Simulation summary

- zircon-type HfSiO4, zinc interstitial (Zn_i), in the growth that favours it most: r2SCAN with HSE06 band edges (remark: further charges may be stable) energy of formation for net charge +2 with the electron chemical potential at the VBM -3.85 eV, energy of formation for net charge +1 with the electron chemical potential at the VBM 1.60 eV, energy of formation for net charge 0 with the electron chemical potential at the VBM 6.74 eV
- TaC (P63/mmc): DFT-PBEsol E_f -0.30 eV/atom [experiment: TaC (Fm-3m): formation enthalpy = -144.1 kJ/mol (298 K)]
- La2Zn3Al5 (#72): DFT-r2SCAN atomic volume 20.1 Å3/atom
- HfPdGe (#11), (001) slab, terminated by HfPdGe over Pd: DFT-r2SCAN γ_surf 1.95 J m-2
- Pd2ZrO6 (#162): DFT-r2SCAN per-axis rms displacement of Pd atoms from equilibrium at 298 K 0.050 angstrom, per-axis rms displacement of Zr atoms from equilibrium at 298 K 0.059 angstrom, per-axis rms displacement of O atoms from equilibrium at 298 K 0.072 angstrom
- 51R-SiC (#160), (01-12) slab, terminated by half a plane of Si2C2 over SiC (out of Si3C3), Si4C4 (out of Si5C5), Si3C2 (out of Si3C3) and Si2C2: DFT-r2SCAN WF 4.80 eV [experiment: SiC (phase not stated): work function = 3.5 eV (thermionic emission)]
- Mo4Mn5CrNi2 (#12): DFT-HSE06 average DOS within approximately ±0.4 eV of the Fermi level 0.636 states/eV per atom, Voigt–Reuss–Hill shear modulus 119.9 GPa, E_Hill 317.6 GPa, ν_VRH 0.325, longitudinal acoustic velocity (polycrystalline average) 6.943 km s⁻¹, speed of sound (shear waves, polycrystal) 3.537 km s⁻¹
- YFe6Ga6 (#71): DFT-r2SCAN crystal density 7.57 g/cm³, energy relative to the most stable decomposition products -4 meV atom⁻¹, cohesive energy per atom 4.06 eV/atom, N(EF) 0.42 per eV per atom
- ordered HfCoIrGa0.5Al0.5 (#115), (001) slab, terminated by half a plane of CoIr over HfAl: DFT-r2SCAN WF 4.18 eV
- Zr3Ge (#86), at 600 K: DFT-r2SCAN (remark: metallic, and in good metals electrons carry most of the heat; the lattice part leaves out scattering by electrons, so may be too high) κL 2.3 W/mK, isotopically pure κph 2.3 W/mK, lattice thermal conductivity at a grain size of 100 nm 1.8 W/mK, lattice thermal diffusivity (D_lat) 1.2 mm²/s, CV 1.94 MJ/(m³ K), Cv-weighted anharmonic phonon linewidth as % of frequency 1.3
- CuAu-I-type MnPd: DFT-r2SCAN a-axis lattice constant 2.900 angstrom, cell parameter along the c axis 3.539 angstrom [experiment: a = 2.877, c = 3.585 Å (diffraction)]
- Ba4BiTe3 (#221): DFT-HSE06 largest absolute integrated magnetization in any Bi atomic sphere 0.52 Bohr magnetons
- Ba3Ce2(CO3)5F2 (C2/m): r2SCAN+U elastic constant C46 12.2 GPa
- NbVCo2Ge2 (#6): DFT-HSE06 computed band gap 1.52 eV
- BaIrRh2In4 (R-3m): DFT-r2SCAN average DOS within approximately ±0.2 eV of the Fermi level 0.513 states/eV per atom
- CdAl4Sb4S (R3m), S vacancy, in the growth that favours it most: r2SCAN+rVV10 with HSE06 band edges defect formation energy at mid-gap 1.50 eV
- GdYO2 (#194): DFT-r2SCAN (remark: metallic, and in good metals electrons carry most of the heat) bulk modulus divided by modulus of rigidity 2.07, P-wave velocity VP 5.33 km s⁻¹, S-wave velocity VS 2.89 km s⁻¹, Debye sound velocity vD 3.22 km s⁻¹, Debye temperature (ΘD) 364 K, amorphous limit of the lattice thermal conductivity 0.89 W/mK
- Li2AcBSe2S2 (#42): r2SCAN+D3(BJ)-ATM me* 0.42 m_e
- P4/mmm TiAlN2(001) [rock salt (100)] deposited on F-43m ScAuSn(100): r2SCAN+rVV10 (remark: this method failed a lab check: work of separation) interface separation energy 1.71 J m-2
- Sr2Ni5Si4 (#12): DFT-r2SCAN CIE L* 76, CIELAB red-green coordinate a* -1, b* (CIELAB color) 9, CIE 1976 a,b chroma 9
- Ti4VH10 (#87): DFT-r2SCAN DOS(EF) 0.42 per eV per atom
- ScBN2 (#156): DFT-PBEsol static dielectric constant ε0 35.6
- Zr3RhCu2 (#65): DFT-r2SCAN ρ × λ (worst axis) 17.1 ×10⁻¹⁶ Ω m²
- Mg7Si8O22(O2) (C2/m), holes: HSE06 + spin-orbit coupling (remark: The holes are so heavy that they may hop rather than move in bands, which the calculation assumes) thermopower at 600 K for a doping level of 1e+18 cm⁻³ 724 μV/K, thermopower at 600 K for a doping level of 1e+19 cm⁻³ 525 μV/K, thermopower at 600 K for a doping level of 1e+20 cm⁻³ 325 μV/K, thermopower at 600 K for a doping level of 1e+21 cm⁻³ 107 μV/K